CsCl-type TmCd, pH: 7; a Pourbaix diagram (r2SCAN, with tabulated energies of ions and oxides); ΔG_pbx (pH 7, 1.23 V): 5.89 eV atom⁻¹; mole fraction of constituent elements other than O and H leached or evolved as gas at 1.23 V, pH 7: 100 %; volume ratio of oxygen-containing solid products to the parent phase at pH 7 and 1.23 V: 0.0
Zr2NiP (zirconium nickel phosphide) [P2_1/m], pH: 7; a Pourbaix diagram (r2SCAN, with tabulated energies of ions and oxides); ΔG_pbx (pH 7, 1.23 V): 7.14 eV atom⁻¹; mole fraction of constituent elements other than O and H leached or evolved as gas at 1.23 V, pH 7: 8 %; volume ratio of oxygen-containing solid products to the parent phase at pH 7 and 1.23 V: 2.5